[GGA-PBEsol] rutile GeO₂: minimum optical phonon frequency ω_min at the Γ point (imaginary modes negative) = 150.8 1/cm, directionally averaged linear coefficient of thermal expansion (CTE) at room temperature = 5.471 ppm/K, linear thermal expansion coefficient perpendicular to the c axis at room temperature = 6.879 ppm/K, α_c at room temperature = 2.656 ppm/K, Gruneisen gamma at room temperature = 1.196, molar heat capacity at constant pressure and 300 K = 52.35 J/(mol K); vs measured: linear thermal expansion coefficient = 4.51 10⁻⁶/K (tetragonal, 300 K, directional average), linear thermal expansion coefficient = 7.01 10⁻⁶/K (tetragonal, in the basal plane, 300 K), linear thermal expansion coefficient = 1.61 10⁻⁶/K (tetragonal, along c, 300 K), Grüneisen parameter = 1.166 (rutile, 293 K, thermal, from Hill average bulk modulus, ultrasonic pulse), heat capacity = 50.166 J/(mol K) (tetragonal, 298 K)
[PET-OMAD-S (machine-learned potential)] niggliite (PtSn), under 2 GPa: minimum optical phonon frequency ω_min at the Γ point (imaginary modes negative) = 83.18 1/cm, directionally averaged linear coefficient of thermal expansion (CTE) at room temperature = 9.672 ppm/K, linear thermal expansion coefficient perpendicular to the c axis at room temperature = 12.52 ppm/K, α_c at room temperature = 3.980 ppm/K, Gruneisen gamma at room temperature = 2.044, molar heat capacity at constant pressure and 300 K = 49.18 J/(mol K); vs measured: PtSn (P63/mmc) at ambient pressure: heat capacity = 50.2 J/(mol K) (298.15 K)
[GGA-PBEsol] IrLaSi₃ (I4mm, #107): minimum optical phonon frequency ω_min at the Γ point (imaginary modes negative) = 115.2 1/cm, directionally averaged linear coefficient of thermal expansion (CTE) at room temperature = 7.926 ppm/K, Gruneisen gamma at room temperature = 1.514, molar heat capacity at constant pressure and 300 K = 114.05 J/(mol K), S(298.15 K) = 142.90 J/(mol K); vs measured: heat capacity = 106 J/(mol K) (BaNiSn3-type tetragonal, ceramic, 300 K, relaxation calorimetry)
[PET-OMAD-S (machine-learned potential)] F₃In (R-3c, #167): minimum optical phonon frequency ω_min at the Γ point (imaginary modes negative) = 102.9 1/cm, directionally averaged linear coefficient of thermal expansion (CTE) at room temperature = 32.76 ppm/K, linear thermal expansion coefficient perpendicular to the c axis at room temperature = 48.29 ppm/K, α_c at room temperature = 1.693 ppm/K, Gruneisen gamma at room temperature = 0.640, molar heat capacity at constant pressure and 300 K = 87.52 J/(mol K); vs measured: heat capacity = 92 J/(mol K) (298 K)
[GGA-PBEsol] hcp Re (P63/mmc): minimum optical phonon frequency ω_min at the Γ point (imaginary modes negative) = 81.75 1/cm, directionally averaged linear coefficient of thermal expansion (CTE) at room temperature = 5.525 ppm/K, linear thermal expansion coefficient perpendicular to the c axis at room temperature = 5.973 ppm/K, α_c at room temperature = 4.630 ppm/K, Gruneisen gamma at room temperature = 2.376, molar heat capacity at constant pressure and 300 K = 24.83 J/(mol K); vs measured: linear thermal expansion coefficient = 6.7 10⁻⁶/K (hcp, 293 K), linear thermal expansion coefficient = 6.7 10⁻⁶/K (hcp (A3), in the basal plane, 293 to 773 K), linear thermal expansion coefficient = 6.25 10⁻⁶/K (along c, 293 to 1200 K), Grüneisen parameter = 2.44, heat capacity = 25.5 J/(mol K) (293 to 373 K)
[GGA-PBEsol] antiperovskite BPbSc₃: minimum optical phonon frequency ω_min at the Γ point (imaginary modes negative) = 110.2 1/cm, directionally averaged linear coefficient of thermal expansion (CTE) at room temperature = 9.288 ppm/K, Gruneisen gamma at room temperature = 1.301, molar heat capacity at constant pressure and 300 K = 110.00 J/(mol K), S(298.15 K) = 145.75 J/(mol K)
[PET-OMAD-S (machine-learned potential)] Ga2PAs (P3m1): minimum optical phonon frequency ω_min at the Γ point (imaginary modes negative) = 59.54 1/cm, directionally averaged linear coefficient of thermal expansion (CTE) at room temperature = 6.595 ppm/K, linear thermal expansion coefficient perpendicular to the c axis at room temperature = 4.136 ppm/K, α_c at room temperature = 11.51 ppm/K, Gruneisen gamma at room temperature = 0.784, molar heat capacity at constant pressure and 300 K = 91.24 J/(mol K); vs measured: GaP0.5As0.5 (alloy, F-43m): linear thermal expansion coefficient = 5.91 10⁻⁶/K (lattice constant measurements)
[GGA-PBEsol] half-Heusler NiSnZr (F-43m, #216): minimum optical phonon frequency ω_min at the Γ point (imaginary modes negative) = 198.9 1/cm, directionally averaged linear coefficient of thermal expansion (CTE) at room temperature = 8.034 ppm/K, Gruneisen gamma at room temperature = 1.558, molar heat capacity at constant pressure and 300 K = 70.98 J/(mol K), S(298.15 K) = 93.15 J/(mol K); vs measured: linear thermal expansion coefficient = 11 10⁻⁶/K (323 to 673 K, high-temperature X-ray diffraction)
[GGA-PBEsol] rhombohedral Al4C3 (R-3m), at 20 GPa: minimum optical phonon frequency ω_min at the Γ point (imaginary modes negative) = 163.7 1/cm, directionally averaged linear coefficient of thermal expansion (CTE) at room temperature = 3.349 ppm/K, linear thermal expansion coefficient perpendicular to the c axis at room temperature = 2.885 ppm/K, α_c at room temperature = 4.276 ppm/K, Gruneisen gamma at room temperature = 0.987, molar heat capacity at constant pressure and 300 K = 106.96 J/(mol K); vs measured: Al4C3 (R-3m) at ambient pressure: heat capacity = 116.8 J/(mol K) (powder, 298.15 K, adiabatic calorimetry)
[PET-OMAD-S (machine-learned potential)] Al₂As₃In (P3m1, #156): minimum optical phonon frequency ω_min at the Γ point (imaginary modes negative) = 43.31 1/cm, directionally averaged linear coefficient of thermal expansion (CTE) at room temperature = 3.822 ppm/K, linear thermal expansion coefficient perpendicular to the c axis at room temperature = 4.167 ppm/K, α_c at room temperature = 3.131 ppm/K, Gruneisen gamma at room temperature = 0.463, molar heat capacity at constant pressure and 300 K = 136.98 J/(mol K)
[GGA-PBEsol] matlockite-type BaFI (P4/nmm): minimum optical phonon frequency ω_min at the Γ point (imaginary modes negative) = 65.98 1/cm, directionally averaged linear coefficient of thermal expansion (CTE) at room temperature = 25.18 ppm/K, Gruneisen gamma at room temperature = 1.699, molar heat capacity at constant pressure and 300 K = 74.91 J/(mol K), S(298.15 K) = 127.35 J/(mol K)
[GGA-PBEsol] RuSbTa (F-43m, #216): minimum optical phonon frequency ω_min at the Γ point (imaginary modes negative) = 163.5 1/cm, directionally averaged linear coefficient of thermal expansion (CTE) at room temperature = 5.656 ppm/K, Gruneisen gamma at room temperature = 1.624, molar heat capacity at constant pressure and 300 K = 70.98 J/(mol K), S(298.15 K) = 96.72 J/(mol K)
[GGA-PBEsol] FeB-type TiSi (Pnma): minimum optical phonon frequency ω_min at the Γ point (imaginary modes negative) = 170.7 1/cm, directionally averaged linear coefficient of thermal expansion (CTE) at room temperature = 7.658 ppm/K, Gruneisen gamma at room temperature = 1.474, molar heat capacity at constant pressure and 300 K = 42.70 J/(mol K), S(298.15 K) = 39.76 J/(mol K); vs measured: linear thermal expansion coefficient = 8.8 10⁻⁶/K (293 to 643 K), heat capacity = 45.4 J/(mol K) (298 K), standard entropy = 49 J/(mol K) (orthorhombic, 298 K)
[PET-OMAD-S (machine-learned potential)] AlTi₃ (P6₃/mmc, #194), under 4.5 GPa: minimum optical phonon frequency ω_min at the Γ point (imaginary modes negative) = 167.8 1/cm, directionally averaged linear coefficient of thermal expansion (CTE) at room temperature = 1.842 ppm/K, linear thermal expansion coefficient perpendicular to the c axis at room temperature = 3.584 ppm/K, α_c at room temperature = -1.641 ppm/K, Gruneisen gamma at room temperature = 0.311, molar heat capacity at constant pressure and 300 K = 89.48 J/(mol K); vs measured: AlTi3 (D0_19, P63/mmc) at ambient pressure: linear thermal expansion coefficient = 12 10⁻⁶/K; AlTi3 (P63/mmc) at ambient pressure: linear thermal expansion coefficient = 12 10⁻⁶/K (296 to 1273 K)
[GGA-PBEsol] antifluorite Li₂O: minimum optical phonon frequency ω_min at the Γ point (imaginary modes negative) = 450.6 1/cm, directionally averaged linear coefficient of thermal expansion (CTE) at room temperature = 19.27 ppm/K, Gruneisen gamma at room temperature = 1.362, molar heat capacity at constant pressure and 300 K = 53.40 J/(mol K), S(298.15 K) = 36.42 J/(mol K); vs measured: linear thermal expansion coefficient = 33.6 10⁻⁶/K (300 to 1280 K, mean linear coefficient), heat capacity = 54.1 J/(mol K) (298 K), standard entropy = 39.2 J/(mol K) (298 K)
[LDA] fluorite-type SrCl2 (Fm-3m), at 1.5 GPa: minimum optical phonon frequency ω_min at the Γ point (imaginary modes negative) = 168.0 1/cm, directionally averaged linear coefficient of thermal expansion (CTE) at room temperature = 16.66 ppm/K, Gruneisen gamma at room temperature = 1.638, molar heat capacity at constant pressure and 300 K = 72.99 J/(mol K), S(298.15 K) = 105.54 J/(mol K); vs measured: SrCl2 (Fm-3m) at ambient pressure: linear thermal expansion coefficient = 29 10⁻⁶/K (approximate, from initial measurements), standard entropy = 117.2 J/(mol K) (298 K); SrCl2 (α, Fm-3m) at ambient pressure: heat capacity = 18.07 cal/(mol K) (298 K)